Q: What does hybrid DFT (HSE06) give for ZrTi2S5Se [Cm]?
A: The calculated bandgap is 0.68 eV.

Task: estimate the hybrid DFT (HSE06) result for a chemically disordered alloy of Cu$_2$ZnSiSe$_2$S$_2$ [Pmn2$_1$].
Answer: calculated E$_{gap}$ with SO coupling 2.14 eV and calculated bandgap bowing coefficient b 0.12 eV

Experiment gives SrTiO3 (I4/mcm) a band gap of 3.2 eV (single crystal, 4.2 K, spectroscopic ellipsometry).
Task: estimate the r2SCAN+U result for antiferrodistortive strontium titanate.
Answer: calculated direct band gap 2.49 eV

Task: estimate the DFT (PBEsol) result for Ga$_3$Ir$_2$Mg$_3$Rh [P-62m].
Answer: lowest zone-centre optic mode frequency (negative when imaginary) 74.87 cm⁻¹, phonon-limited basal-plane resistivity at room temperature 10.32 μΩ-cm, phonon-limited electrical resistivity ρ$_c$ at room temperature 31.15 μΩ-cm, e-ph coupling constant 0.346 and mean free path of electrons at room temperature 9.757 nm

Task: estimate the DFT (r2SCAN) result for Be$_8$O$_{33}$Se$_8$ [P1].
Answer: bulk modulus B$_0$ 33 GPa

Task: estimate the r2SCAN + SOC result for Fr$_2$HgTe$_2$ [C2/m].
Answer: valence-band spin splitting Δ$_v$ 0.00 meV, k-linear spin-splitting coefficient of the valence band 0.00 eV Å, spin splitting Δ$_{CB}$ 0.00 meV and k-linear conduction-band spin-splitting coefficient 0.00 eV Å

Task: estimate the DFT (r2SCAN) result for Bi$_7$O$_{24}$SrTi$_6$ [P1].
Answer: E_above_hull 18 meV atom⁻¹, cohesive energy 5.38 eV per atom, volumetric mass density 7.54 g/cc and formation energy per atom including spin-orbit coupling -2.285 eV per atom

Task: estimate the DFT (PBEsol) result for Ge$_2$IrLa$_3$(101) [Pnma].
Answer: surface energy per unit area 0.75 J/m2

Q: What does r2SCAN+rVV10 shifted to the HSE06 gap give for AuK$_2$Sb [Cmcm]?
A: The calculated onset energy in excess of the band gap E$_g$ is 0.39 eV, the direct absorption onset at α = 10 μm⁻¹ is 2.37 eV, the direct absorption coefficient at 589 nm is 3.4 per μm and the η$_{max}$ of an ideal 0.5 μm thick solar cell (direct transitions only) is 20.6 %.

Task: estimate the DFT (r2SCAN) result for Au$_3$Sb$_2$Sn [I4/mmm].
Answer: bulk modulus B$_0$ 80 GPa

Task: estimate the r2SCAN+rVV10 result for SbAsO4 [P21/m].
Answer: elastic stiffness C46 4.8 GPa

Task: estimate the r2SCAN+rVV10 result for Ag6BrCl5 [P3m1].
Answer: energy separation between the two highest valence bands 0.00 eV

Task: estimate the r2SCAN+rVV10 result for B$_2$Co$_2$O$_3$Se$_3$ [P3].
Answer: volumetric mass density 4.73 g/cc, formation energy with respect to competing phases 88 meV atom⁻¹, cohesive energy 5.30 eV per atom and density of states at the Fermi level 0.15 per eV per atom

Q: What does r2SCAN+D3(BJ) give for ordered WSe$_{1.25}$S$_{0.75}$ [Cm] (uniaxial strain ε = -0.75% along [010])?
A: The largest S–ligand distance in the first coordination shell is 2.407 angstrom and the mean transverse normal strain is 0.140 %.

Task: estimate the DFT (r2SCAN) result for In$_2$Rh$_3$Zn$_2$ [C2/m].
Answer: Rh 4d projected DOS at the Fermi level (states/eV per Rh atom) 0.53, Zn 3d projected DOS at the Fermi level (states/eV per Zn atom) 0.016, In 5s projected DOS at the Fermi level (states/eV per In atom) 0.072 and In 5p projected DOS at the Fermi level (states/eV per In atom) 0.30

Task: estimate the DFT (r2SCAN) result for Au$_3$GaMn [Cmcm].
Answer: resistivity × MFP, worst axis 54.1 ×10⁻¹⁶ Ω m²

Task: estimate the DFT (r2SCAN) result for CoFe$_5$Ta$_6$ [Immm].
Answer: Ta-site μ$_{spin}$ magnitude (incl. SOC) 0.22 Bohr magnetons, Fe-site μ$_{spin}$ magnitude (incl. SOC) 1.61 Bohr magnetons, Co-site μ$_{spin}$ magnitude (incl. SOC) 1.54 Bohr magnetons and net spin moment μ$_S$ from a spin-orbit calculation 6.80 μB per formula unit

Task: estimate the r2SCAN+rVV10 shifted to the HSE06 gap result for LuNaTe$_2$ [P-3m1].
Answer: calculated onset energy in excess of the band gap E$_g$ 1.05 eV, direct absorption onset at α = 10 μm⁻¹ 3.10 eV, direct absorption coefficient at 589 nm 0.00 per μm and η$_{max}$ of an ideal 0.5 μm thick solar cell (direct transitions only) 3.2 %

Task: estimate the DFT (PBEsol) result for Cs2AgAuCd2Se4 [C2/m].
Answer: average volume per atom 29.8 Å³ per atom

Q: What does DFT (r2SCAN) give for Al$_2$Cu$_5$Si [Pbam]?
A: The bandwidth of hyperbolic dispersion is 0.00 eV and the mean imaginary dielectric constant ε₂ due to interband transitions at wavelengths of 800 to 2500 nm is 45.

Q: What does r2SCAN+rVV10 give for C$_{10}$H$_6$Br$_6$HgN$_2$ [C2/m]?
A: The m$_e$* (DOS) is 3.6 m_0, the N$_c$ at room temperature is 1.7e+20 per cm³, the energy separation to the next conduction band is 0.12 eV, the hole effective mass is 1.5 m_0, the density-of-states mass m$_d$* for holes is 3.5 m_0 and the VB effective density of states at room temperature is 1.6e+20 per cm³.

Q: What does DFT (r2SCAN) give for O$_9$P$_2$Ti$_2$ [C2/m] (temperature: 600 K)?
A: The median mean free path of heat carriers is 5.8 nm, the median v$_g$ (heat carriers) is 3.6 km s⁻¹ and the median relaxation time τ of the heat carriers is 1.5 ps.

Q: What does hybrid DFT (HSE06) give for BiLa$_6$Se$_{12}$ [R-3]?
A: The formation energy from the elements is -1.76 eV per atom.

Task: estimate the Eliashberg theory (on r2SCAN's linear response, with PBEsol's spin-orbit correction) result for As$_2$CdSn$_2$ [R-3m].
Answer: Sommerfeld coefficient γ (r2SCAN, SOC-corrected where applicable) 4.47 mJ/(mol K²), r2SCAN superconducting critical temperature from the anisotropic Eliashberg equations with any spin–orbit coupling (SOC) correction applied 0.6 K, total EPC strength 0.47, isotropic Migdal–Eliashberg critical temperature 0.6 K, defect-free London length λ$_L$ calculated with r2SCAN, including the spin-orbit correction if any 49 nm and ξ$_{clean}$ (r²SCAN, incl. spin-orbit coupling correction, if any) 1518 nm

Task: estimate the DFT (r2SCAN) result for La4CoIn3 [P4/mmm].
Answer: resistivity × MFP, worst axis 39.9 ×10⁻¹⁶ Ω m² and spin polarization P of the electric current 32 %

Q: What does DFT (r2SCAN) give for Mg$_3$PdSr [Pm-3m]?
A: The μ_0M_s is 0.032 T and the spin polarization at the Fermi level is 31 %.

Task: estimate the DFT (r2SCAN) result for CaZnSbH [R-3m].
Answer: calculated largest energy gap near the Fermi level 0.809 eV and calculated E$_{gap}$ (HOMO-LUMO) 0.809 eV

Task: estimate the PET-OMAD-S (machine-learned potential) result for InRuZr$_2$ [P4/mmm].
Answer: lowest zone-centre optic mode frequency (negative when imaginary) 89.31 cm⁻¹

Q: What does DFT (PBEsol) give for ordered AlTe$_{0.5}$S$_{0.5}$ [P4/mmm]?
A: The average volume per atom is 21.0 Å³ per atom.

Task: estimate the r2SCAN+rVV10 result for melt-quenched amorphous Ga$_{26}$Ge$_{25}$Se$_{49}$ (remark: a learned potential made the glass).
Answer: mean Born effective charge of gallium 2.48 e, mean Born effective charge of germanium 1.42 e and mean Born effective charge of selenium -2.04 e

Task: estimate the r2SCAN+rVV10 with HSE06 band edges result for an aluminum-on-lithium antisite defect ($\mathrm{Al_{Li}}$) in chalcopyrite lithium aluminum telluride.
Answer: (2+/+) thermodynamic transition level above the valence band edge 1.75 eV, (2+/+) thermodynamic transition level below the conduction band edge 1.33 eV, (+/0) thermodynamic transition level above the valence band edge 1.76 eV, (+/0) thermodynamic transition level below the conduction band edge 1.32 eV, (0/-) thermodynamic transition level above the valence band edge 2.86 eV and (0/-) thermodynamic transition level below the conduction band edge 0.22 eV

Task: estimate the r2SCAN+rVV10 result for HgCdTe2 [Pnma].
Answer: dE_g/dP 117 meV/GPa, calculated bandgap volume deformation potential α$_V$ -2.45 eV, calculated direct-gap volume deformation potential a$_V$ -2.45 eV and bulk modulus 20.8 GPa